Simulation summary

Within AM05, ordered Mg₀.₂₅Cd₀.₅Hg₀.₂₅Se₀.₂₅Te₀.₇₅ [Cm] is found to have a formation energy from the elements of -0.5 eV per atom.
ordered CGe₀.₅Si₃.₅ [R3m] was studied in r2SCAN+SOC (remark: doubtful: it includes the strain energy of another functional's geometry), where its formation energy from the elements equals 0.3 eV per atom.
Within optB88-vdW, Cu₃Al₂InSe₆ [C2] is found to have a formation energy from the elements of -0.5 eV per atom.
Within r2SCAN meta-GGA, BaGa2GeS6 [P1] is found to have a formation energy from the elements of -1.1 eV per atom.
Li₂CdSiS₄ [I4̄2m] was studied in PET-MAD-S 1.6 (machine-learned potential), where its formation energy from the elements equals -1.2 eV per atom.
C10H12Cl2N2Si [C2/c] was studied in r2SCAN+rVV10, where its formation energy from the elements equals -0.2 eV per atom.
Within r2SCAN+rVV10, IrTeF₇ [Cmmm] is found to have a formation energy from the elements of -1.7 eV per atom.
Ca₃SbIBr₂ [P4/mmm] was studied in optB88-vdW, where its formation energy from the elements equals -1.9 eV per atom.
CaNb(BO3)2 [R-3] was studied in r2SCAN meta-GGA, where its formation energy from the elements equals -2.8 eV per atom.
InGaMgO₄ [Imma] was studied in HSE06 hybrid DFT (remark: doubtful: it includes the strain energy of another functional's geometry), where its formation energy from the elements equals -2.1 eV per atom.
CsCl-type ScRu was studied in revPBE, where its formation energy from the elements equals -0.5 eV per atom. Experimentally, it has a formation enthalpy of -89 kJ/mol (by direct synthesis calorimetry).
Within r2SCAN+rVV10, Zn₂Ti₂SnO₈ [C2/m] is found to have a formation energy from the elements of -2.5 eV per atom.
Within PET-OMat-S (machine-learned potential), Nb₄CrFeB₄ [P4/m] is found to have a formation energy from the elements of -0.6 eV per atom.
Mn₉Fe₁₁Ge₁₂ [Amm2] was studied in r2SCAN meta-GGA, where its formation energy from the elements equals -0.1 eV per atom.
Within HSE06 hybrid DFT, CuHg₂GaTe₄ [I4̄2m] (remark: doubtful: it includes the strain energy of another functional's geometry) is found to have a formation energy from the elements of -0.3 eV per atom.
Within GGA-PBEsol, TiCrC₂ [P6₃/mmc] is found to have a formation energy from the elements of -0.5 eV per atom.